compound  symmetry  system  observed  functional  remark  ω_max(Γ) [cm⁻¹]
ordered PbS0.2Se0.8  C2/m, #12  -  -  r2SCAN  without LO-TO splitting  179
Mg6SeTe5  R3  -  -  MACE-MPA-0+D3(BJ) (machine-learned potential)  without LO-TO splitting  266
Y5Ir3  P4/ncc, #130  -  -  r2SCAN  without LO-TO splitting  228
Tl3BiSe4  I4/mmm, #139  -  -  PBEsol  without LO-TO splitting  125
Cu2HgTiTe4  I-42m, #121  -  -  PBEsol  without LO-TO splitting  284
Ba3CrS5  P63/mcm  -  -  r²SCAN+rVV10  has imaginary modes; without LO-TO splitting  306
ordered Sn0.25Ge0.75O  P1, #1  +1.5% biaxial strain in the (001) plane  -  rVV10  without LO-TO splitting  530
lithium oxide  Fm-3m, #225  -  highest zone-centre phonon = 520 cm⁻¹ (antifluorite, powder, Raman spectroscopy)  PBEsol  without LO-TO splitting  538
LuAl2Si2  P-3m1, #164  -  -  PBEsol  without LO-TO splitting  383
ordered Rb0.5Na2.5As  P3m1, #156  -  -  MACE-MPA-0 (machine-learned potential)  without LO-TO splitting  206
InAl2N3  P3m1, #156  +2.25% biaxial strain in the (10-10) plane  -  r2SCAN  without LO-TO splitting  809
LuPtC2  P4/nmm, #129  -  -  PBEsol  without LO-TO splitting  1400
ZrMo2O8  P-3m1  -  -  r²SCAN+rVV10  without LO-TO splitting  1017
lithium orthoantimonate  I4/mmm, #139  -  -  vdW-DF2  without LO-TO splitting  598
Y4AgAl3  Pmmm, #47  -  -  PBEsol  without LO-TO splitting  271
zirconium disulfide  P6_3mc, #186  -4.5% biaxial strain in the (0001) plane, other dimensions held  unstrained ZrS2 (P-3m1): highest zone-centre phonon = 335 cm⁻¹ (Raman at room temperature)  HSE06+D3  without LO-TO splitting  398
VMo  Imma, #74  -  -  r2SCAN  without LO-TO splitting  292
Pd(O2)F2  P-1, #2  -  -  r²SCAN+rVV10  without LO-TO splitting  1190
CdHgSTe  Cm, #8  +2.4% shear strain between [010] and [001]  -  r2SCAN  without LO-TO splitting  272
LiBa4Sb3O12  Im-3m  -  -  r2SCAN  without LO-TO splitting  720
UFe3B2  P6/mmm, #191  +4.5% biaxial strain in the (0001) plane  -  r2SCAN  without LO-TO splitting  647
Cs2N3Br  P4/mbm, #127  -  -  PBEsol  without LO-TO splitting  2160
elpasolite K2NaYF6  -  -  -  r2SCAN  has imaginary modes; without LO-TO splitting  519
Ag2ZnSiS2Te2  Fmm2, #42  -  -  PBEsol  without LO-TO splitting  419
AgAlHBr3  P1, #1  -  -  PET-MAD-S 1.6 (machine-learned potential)  without LO-TO splitting  1735
Rb2CuTaS4  Fddd, #70  -  -  r²SCAN+rVV10  without LO-TO splitting  439
Sn2PbSi  P-6m2, #187  -2% uniaxial strain along [0001]  -  PBEsol  without LO-TO splitting  409
ZnPdCuSn  I-4m2, #119  -  -  r2SCAN  without LO-TO splitting  186
SrNiTeO6  P312  -  -  PBEsol  without LO-TO splitting  680
BaSeSO6  R3, #146  +1.6% biaxial strain in the (0001) plane, other dimensions held  -  PET-OMAD-S+D3(BJ) (machine-learned potential)  without LO-TO splitting  1221
Zn5SeTe4  R3m  -  -  PBEsol  without LO-TO splitting  220
BaSr2MnS4  Cmcm, #63  -  -  r²SCAN+rVV10  has imaginary modes; without LO-TO splitting  344